WSiO₅ (Pna2₁, No. 33) | DFT-r2SCAN | crystal density 4.84 g/cm³ | ΔE vs. competing phases 53 meV atom⁻¹ | cohesive energy E_c 6.40 eV atom⁻¹
In₂SSe₂ (I4₁md, No. 109) | DFT-PBEsol | lowest q = 0 optical phonon frequency ν_opt (minus sign if imaginary) 35.10 cm-1 | ε_∞ (isotropic average) 5.468 | static refractive index n(0) averaged over directions 2.338
Ba₈CoTi₃Si₈O₃₂ (P4, No. 75) | r2SCAN+U | elastic modulus c16 -1.5 GPa
InGa₅P₂As₄ (Pm, No. 6) | DFT-PBEsol | average volume per atom 23 A^3/atom
Ba₂Sr₃CaS₆ (C2/m, No. 12) | r2SCAN+rVV10 | energy above the convex hull 36 meV atom⁻¹ | cohesive energy E_c 5.02 eV atom⁻¹ | crystal density 3.76 g/cm³
VNiBi (P6₃/mmc, No. 194) | DFT-HSE06 (remark: not the ground state) | average DOS within approximately ±0.4 eV of the Fermi level 0.398 states/eV per atom | spin polarisation near the Fermi level 10.17 % | largest atomic spin magnetic moment 2.561 Bohr magnetons
indium(110)/CaGeN₂(110) interface | r2SCAN+rVV10 with HSE06 band edges (remark: this method failed a lab check: a barrier's change between two metals on one substrate) | n-type barrier height 2.51 eV | p-type barrier height 1.50 eV
MgHfTeO6 (P312), temperature: 300 | DFT-r2SCAN | c-axis lattice thermal conductivity at room temperature from the Boltzmann transport equation with r2SCAN 19.34 W m⁻¹ K⁻¹
WPt₅Cu₄ (P4/mmm, No. 123) | DFT-r2SCAN | elastic modulus c11 362 GPa | elastic modulus c12 143 GPa | elastic modulus c13 197 GPa | elastic modulus c33 254 GPa | elastic modulus c44 113 GPa | elastic modulus c66 72.6 GPa
Si₇C (Pmm2, No. 25) | GFN1-xTB (tight binding) | lowest q = 0 optical phonon frequency ν_opt (minus sign if imaginary) 120.7 cm-1
sodium hydrazinidoborane (P2₁/c, No. 14), free holes | r2SCAN+SOC (remark: The holes are so heavy that they may hop rather than move in bands, which the calculation assumes) | thermoelectric power at 600 K and a carrier density of 1e+18 cm⁻³ 810 uV/K | thermoelectric power at 600 K and a carrier density of 1e+19 cm⁻³ 612 uV/K | thermoelectric power at 600 K and a carrier density of 1e+20 cm⁻³ 413 uV/K | thermoelectric power at 600 K and a carrier density of 1e+21 cm⁻³ 210 uV/K
ZrRu4Sn3 (I4/mmm) | DFT-r2SCAN | mean net atomic charge of Zr from Bader analysis 1.62 e | mean net atomic charge of Ru from Bader analysis -0.82 e | mean net atomic charge of Sn from Bader analysis 0.55 e
Mg3Cu2Zn9 (Immm) | DFT-r2SCAN | N_3d(E_F) of Cu in states/(eV·Cu atom) 0.064 | N_3d(E_F) of Zn in states/(eV·Zn atom) 0.005
Fm-3m Ag(100) on P42/mnm GeO2(100) | r2SCAN+rVV10 | shortest interatomic distance across the interface 2.35 Å | interface dipole Δ -1.17 eV
Hf4CoP (P4/mcc) | DFT-r2SCAN | N_5d(E_F) of Hf in states/(eV·Hf atom) 0.94 | N_3d(E_F) of Co in states/(eV·Co atom) 0.67 | N_3p(E_F) of P in states/(eV·P atom) 0.13
Cs2Li2CdF6 (C2/m) | r2SCAN+SOC | valence-band spin splitting 0.00 meV | spin-splitting coefficient α_VB 0.00 eV Å | spin-orbit-induced spin splitting in the conduction band 0.00 meV | conduction-band spin-splitting constant α 0.00 eV Å
Rb₂HgNiF₆ (Fm-3m, No. 225) | r2SCAN+U | magnitude of the Ni spin magnetic moment with spin-orbit coupling 1.73 Bohr magnetons
ZrHf2SSe5 (P3m1), -1.5% uniaxial strain along [11-20], other dimensions held | r2SCAN+rVV10 | lowest q = 0 optical phonon frequency ν_opt (minus sign if imaginary) 18.44 cm-1
substitutional Ge on the Si site at the ZrSi(001)/Si(111) interface, sheet concentration of 1.95×10¹⁴ atoms/cm² | DFT-HSE06 (remark: an idealized interface; the same calculation in r2SCAN failed its lab check) | n-type Schottky barrier Φ_Bn 0.28 eV | p-type Schottky barrier height 0.87 eV
Co₇Zn (Fm-3m, No. 225) | r2SCAN+SOC | magnetization due to electron spin 1.65 T
ScZrSn (P4/nmm, No. 129) | DFT-r2SCAN | modulus of rigidity 35.3 GPa | Young's modulus 92.8 GPa | Poisson's ratio 0.32 | crystal density 5.93 g/cm³ | bulk modulus under hydrostatic loading 83.3 GPa | universal anisotropy index (5G_V/G_R + K_V/K_R − 6) 1.8
AgInTe2O8 (C2/m), -1.5% biaxial strain in the (001) plane | DFT-HSE06 (remark: without LO-TO splitting) | highest optical phonon frequency at Γ 880 cm-1
Sr₂Ca(BO₃)₂ (C2/m, No. 12) | PBEsol ΔSCF, scaled to measurement | estimated position of the lowest-energy 4f–5d absorption of trivalent cerium 2.87 eV
ScMg₅ (Cmmm, No. 65) | DFT-r2SCAN | incompressibility 43 GPa
BaAu3Ga (I4mm) | DFT-r2SCAN | electron occupation of the 5p subshell per barium atom 6.0 | occupied Ba 5p band center relative to the Fermi level -13.77 eV | electron occupation of the 5d subshell per gold atom 9.7 | occupied Au 5d band center relative to the Fermi level -4.56 eV | electron occupation of the 4s subshell per gallium atom 1.5 | occupied Ga 4s band center relative to the Fermi level -6.69 eV
CsCeSnSe₄ (P2₁/m, No. 11) | r2SCAN+rVV10 | mean Cs Bader volume 39.2 Å^3 | mean Ce Bader volume 21.9 Å^3 | mean Sn Bader volume 19.5 Å^3 | mean Se Bader volume 37.8 Å^3
beta-strontium imide, H vacancy defect | r2SCAN with HSE06 band edges | number of unpaired electrons per defect of charge 0 1 | number of unpaired electrons per defect of charge -1 0.00
Sr₄Mo₃O₁₀ (Immm, No. 71) | r2SCAN+U | electron occupation of the 4d subshell per molybdenum atom 3.9 | occupied Mo 4d band center relative to the Fermi level -4.46 eV | electron occupation of the 2p subshell per oxygen atom 5.1 | occupied O 2p band center relative to the Fermi level -4.41 eV
1:2 ordered perovskite barium calcium niobate | DFT-r2SCAN | mean net atomic charge of Ba from Bader analysis 1.60 e | mean net atomic charge of Ca from Bader analysis 1.57 e | mean net atomic charge of Nb from Bader analysis 2.83 e | mean net atomic charge of O from Bader analysis -1.33 e
La2TiPt4Si3 (P-4m2) | DFT-r2SCAN | magnitude of C_Q(Ti) 15.8 MHz | max. NQR freq. (Ti) 3.38 MHz
Mo₄Ru₆CoNi (Cm, No. 8), -1.5% axial strain in the [001] direction | HISS | average DOS within approximately ±0.4 eV of the Fermi level 0.676 states/eV per atom
HfNi2Cu (Pmmn) | DFT-r2SCAN | electronic density of states at the Fermi level N(E_F) 0.47 per eV per atom